Simulation summary

Calculations on the (11-20) surface plane of trigonal Ga3Si4S3 (space group P3m1, No. 156) with r2SCAN+rVV10 yield a specific surface energy of 1.18 J/m^2. As measured, unstrained Cu2CdSnSe4 (I-42m) has a volume of 24.26 Å³/atom (diffraction). Calculations on stannite-type copper cadmium tin selenide (-1.2% (100) biaxial strain) with r2SCAN yield a volume of 24.3 Å³ per atom. Calculations on hexagonal Cr4InAlC2 (space group P-6m2, No. 187) with r2SCAN yield a wavelength of the reflectance dip of 450 nm and a dip reflectance of 43 %. Calculations on tetragonal Ni6GeSi (space group P4/mmm, No. 123) with r2SCAN yield a bulk modulus K of 227 GPa. With HSE06, we obtain for rhombohedral ZnGa4P4S (space group R3m, No. 160) a lowest zone-center optical phonon frequency (negative if imaginary) of 57.43 1/cm. Calculations on the S_As defect in orthorhombic InAsS3 (space group Pnma, No. 62) (growth conditions most conducive to defect formation) with r2SCAN+rVV10 with HSE06 band edges yield a formation energy (charge +1, Fermi level at VBM) of 0.20 eV, a formation energy (charge 0, Fermi level at VBM) of 0.92 eV and a formation energy (charge -1, Fermi level at VBM) of 1.73 eV. With r2SCAN+U, we obtain for monoclinic Cs4FeO4 (space group P21/c, No. 14) an elastic modulus c11 of 37.2 GPa, an elastic modulus c12 of 16.2 GPa, an elastic modulus c13 of 21.9 GPa, an elastic modulus c22 of 45.9 GPa, an elastic modulus c23 of 14.9 GPa and an elastic modulus c33 of 38.1 GPa. With r2SCAN, we obtain for tetragonal MgRu2Si2 (space group P4/mbm, No. 127) a shear elastic modulus of 83.2 GPa, a Young modulus of 219 GPa, a Poisson's ratio σ of 0.32, a crystallographic density Dx of 6.82 g cm⁻³, a K of 198 GPa and an A^U of 0.79. With r2SCAN, we obtain for Ta2Co2In (space group P4/mbm) a calculated E_gap of 0.00 eV. Calculations on zinc-blende aluminum phosphide with vdW-DF-cx yield a single-crystal elastic constant C33 of 127 GPa, a single-crystal elastic constant C44 of 60.2 GPa and a single-crystal elastic constant C66 of 60.2 GPa. Calculations on rhombohedral Ba4Nb2TeO12 (space group R3m, No. 160) with r2SCAN yield a Ba phonon band center of 106 1/cm, a Nb phonon band center of 255 1/cm, a Te phonon band center of 251 1/cm and an O phonon band center of 401 1/cm. With r2SCAN, we obtain for orthorhombic Nb14RhIr (space group Cmmm, No. 65) a Nb 4d partial density of states at the Fermi level per eV per Nb atom of 0.77, a Rh 4d partial density of states at the Fermi level per eV per Rh atom of 0.43 and an Ir 5d partial density of states at the Fermi level per eV per Ir atom of 0.39. With HSEsol, we obtain for tetragonal ZrTaTi2V2Ru2 (space group P-4m2, No. 115) a volume of 15.6 Å³ per atom. With HSEsol, we obtain for the (100) surface plane of tetragonal Nb2Ni (space group I4/mcm, No. 140) (12.3 Å thin film) a calculated E_gap of 0.00 eV. With r2SCAN+U, we obtain for monoclinic In3UBr2Cl6 (space group C2/m, No. 12) a calculated smallest direct band-gap energy Eg,dir of 0.37 eV and a calculated energy gap including spin-orbit interaction of 0.24 eV. Calculations on Ca4SbPO (space group I4mm) with r2SCAN shifted to the HSE06 gap yield a zero-frequency electronic refractive index of 2.63, an electronic dielectric constant of 6.90, a refractive index at 589 nm of 3.11, a Δn (long-wavelength limit) of 0.049, a Δn at 589 nm of 0.327 and a direct absorption onset at α = 1 μm⁻¹ of 2.05 eV.